First-principles data

Task: estimate the DFT-r2SCAN result for ScZn2Ga (space group P4/mmm).
Answer: elastic stiffness constant C11 129 GPa, elastic stiffness constant C12 83.5 GPa, elastic stiffness constant C13 57.2 GPa, elastic stiffness constant C33 135 GPa, elastic stiffness constant C44 67.1 GPa and elastic stiffness constant C66 72.6 GPa

Q: What does r²SCAN+rVV10 give for LaZnBi2 (space group I4/mmm) (remark: elastically unstable)?
A: The elastic stiffness constant C11 is 63.4 GPa, the elastic stiffness constant C12 is 64.9 GPa, the elastic stiffness constant C13 is 43.8 GPa, the elastic stiffness constant C33 is 62.0 GPa, the elastic stiffness constant C44 is 34.5 GPa and the elastic stiffness constant C66 is 25.0 GPa.

Task: estimate the DFT-r2SCAN result for alpha-magnesium.
Answer: elastic stiffness constant C11 69.1 GPa, elastic stiffness constant C12 29.7 GPa, elastic stiffness constant C13 21.3 GPa, elastic stiffness constant C33 75.6 GPa and elastic stiffness constant C44 22.7 GPa
In experiments on it, the C11 is 59.3 GPa (at room temperature, on a single crystal), the C12 is 25 GPa (hcp, single crystal, 298 K), the C13 is 21.7 GPa (single crystal, 298 K, adiabatic, ultrasonic pulse), the C33 is 58.7 GPa (hexagonal, single crystal) and the C44 is 16.4 GPa (hcp, single crystal, 300 K).

Q: What does DFT-r2SCAN give for Cu3Cr8GeS16 (space group R3m)?
A: The elastic stiffness constant C11 is 156 GPa, the elastic stiffness constant C12 is 69.6 GPa, the elastic stiffness constant C13 is 63.3 GPa, the elastic stiffness constant C33 is 150 GPa, the elastic stiffness constant C44 is 34.8 GPa and the elastic stiffness constant C14 is -4.7 GPa.

Task: estimate the DFT-r2SCAN result for Hf6MoPt (space group I4/mmm).
Answer: elastic stiffness constant C11 199 GPa, elastic stiffness constant C12 111 GPa, elastic stiffness constant C13 98.1 GPa, elastic stiffness constant C33 163 GPa, elastic stiffness constant C44 66.3 GPa and elastic stiffness constant C66 76.5 GPa

Q: What does DFT-r2SCAN give for Sc4Mg5Ag (space group P4/mmm)?
A: The elastic stiffness constant C11 is 71.1 GPa, the elastic stiffness constant C12 is 43.9 GPa, the elastic stiffness constant C13 is 47.8 GPa, the elastic stiffness constant C33 is 64.1 GPa, the elastic stiffness constant C44 is 54.1 GPa and the elastic stiffness constant C66 is 53.1 GPa.

Task: estimate the r²SCAN+rVV10 result for AgSbH2Cl8 (space group C2/m).
Answer: elastic stiffness constant C11 16.9 GPa, elastic stiffness constant C12 10.3 GPa, elastic stiffness constant C13 9.2 GPa, elastic stiffness constant C22 14.0 GPa, elastic stiffness constant C23 6.4 GPa and elastic stiffness constant C33 43.4 GPa

Task: estimate the DFT-r2SCAN result for mercuric chromate (space group P2_1/c).
Answer: elastic stiffness constant C44 13.0 GPa, elastic stiffness constant C55 16.4 GPa, elastic stiffness constant C66 21.3 GPa, elastic stiffness constant C15 -5.3 GPa, elastic stiffness constant C25 -4.2 GPa and elastic stiffness constant C35 -1.0 GPa

Task: estimate the DFT-r2SCAN result for Na2W2O7 (space group Cmc21).
Answer: elastic stiffness constant C11 375 GPa, elastic stiffness constant C12 42.6 GPa, elastic stiffness constant C13 72.0 GPa, elastic stiffness constant C22 109 GPa, elastic stiffness constant C23 27.3 GPa and elastic stiffness constant C33 148 GPa

Q: What does DFT-r2SCAN give for Ca2Ag2In3 (space group C2/m)?
A: The elastic stiffness constant C46 is 1.6 GPa.

Task: estimate the DFT-r2SCAN result for Y8Pd2Au (space group C2/m).
Answer: elastic stiffness constant C44 29.8 GPa, elastic stiffness constant C55 12.2 GPa, elastic stiffness constant C66 27.3 GPa, elastic stiffness constant C15 -0.2 GPa, elastic stiffness constant C25 -1.4 GPa and elastic stiffness constant C35 -8.8 GPa

Task: estimate the DFT-r2SCAN result for Mn2Ti3S8 (space group C2/m).
Answer: elastic stiffness constant C11 92.8 GPa, elastic stiffness constant C12 34.9 GPa, elastic stiffness constant C13 38.3 GPa, elastic stiffness constant C22 137 GPa, elastic stiffness constant C23 47.6 GPa and elastic stiffness constant C33 129 GPa

Task: estimate the DFT-r2SCAN result for Cu3GeS4 (space group I-42m).
Answer: elastic stiffness constant C11 112 GPa, elastic stiffness constant C12 73.5 GPa, elastic stiffness constant C13 73.2 GPa, elastic stiffness constant C33 116 GPa, elastic stiffness constant C44 48.4 GPa and elastic stiffness constant C66 48.5 GPa

Task: estimate the r²SCAN+rVV10 result for Y6InSe5 (space group C2/m).
Answer: elastic stiffness constant C46 25.4 GPa

Q: What does DFT-r2SCAN give for PtAu5Zn6 (space group Immm)?
A: The elastic stiffness constant C11 is 199 GPa, the elastic stiffness constant C12 is 141 GPa, the elastic stiffness constant C13 is 87.3 GPa, the elastic stiffness constant C22 is 149 GPa, the elastic stiffness constant C23 is 134 GPa and the elastic stiffness constant C33 is 188 GPa.

Task: estimate the r²SCAN+rVV10 result for Ta3Te2 (space group I4/mmm).
Answer: elastic stiffness constant C11 210 GPa, elastic stiffness constant C12 88.0 GPa, elastic stiffness constant C13 22.2 GPa, elastic stiffness constant C33 65.9 GPa, elastic stiffness constant C44 10.4 GPa and elastic stiffness constant C66 85.8 GPa